Calculations on SrTaAsO6 in P312 with DFT-PBE yield a theoretical minimum direct band gap of 2.66 eV.
With hybrid DFT (HSE06), we obtain for CsBi(SeO4)2 in P-3 a theoretical minimum direct band gap of 4.90 eV.
With r2SCAN+rVV10, we obtain for FeHIn2O5 in No. 15 a theoretical minimum direct band gap of 1.59 eV.
Calculations on Li2Mn2O5 in No. 2 with r2SCAN+U yield a theoretical minimum direct band gap of 1.43 eV.
Calculations on Ba2H6Os in No. 225 with DFT (r2SCAN) yield a theoretical minimum direct band gap of 2.54 eV.
With r2SCAN+D4, we obtain for O15P8 in No. 146 a theoretical minimum direct band gap of 4.71 eV.
With r2SCAN+rVV10, we obtain for Cd2SI2 in R-3m a theoretical minimum direct band gap of 1.79 eV.
Calculations on sodium lanthanum oxide (NaLaO2) in No. 141 with hybrid DFT (HSE06) yield a theoretical minimum direct band gap of 4.55 eV and a ρ_calc of 4.91 g/cm^3.
Calculations on KPO3 in Pnma with hybrid DFT (HSE06) yield a theoretical minimum direct band gap of 6.80 eV.
With hybrid DFT (HSE06), we obtain for SrCa4O5 in R-3m a theoretical minimum direct band gap of 5.41 eV, a ρ_calc of 3.77 g/cm^3 and a ΔE vs. competing phases of 17 meV per atom.
When WO2Cl2 (Cc) is measured, the band gap is 2.8 eV (UV-vis diffuse reflectance). Calculations on tungstyl chloride (WO2Cl2) in No. 44 with hybrid DFT (HSE06) yield a theoretical minimum direct band gap of 2.89 eV.
Calculations on lithium monouranate (Li2UO4) in No. 55 with hybrid DFT (HSE06) yield a theoretical minimum direct band gap of 4.07 eV.
When Sr2TiO4 (I4/mmm) is measured, the density is 4.7 g/cm³. With hybrid DFT (HSE06), we obtain for Ruddlesden-Popper distrontium titanate a theoretical minimum direct band gap of 3.76 eV, a ρ_calc of 5.05 g/cm^3 and a ΔE vs. competing phases of -11 meV per atom.
With r2SCAN+rVV10, we obtain for Cl8Ge2H6Mg3 in No. 147 a theoretical minimum direct band gap of 5.27 eV.
Calculations on cubic barium uranate(IV) with hybrid DFT (HSE06) yield a theoretical minimum direct band gap of 1.61 eV.
Calculations on CrSCl in F-43m with hybrid DFT (HSE06) yield a theoretical minimum direct band gap of 2.91 eV.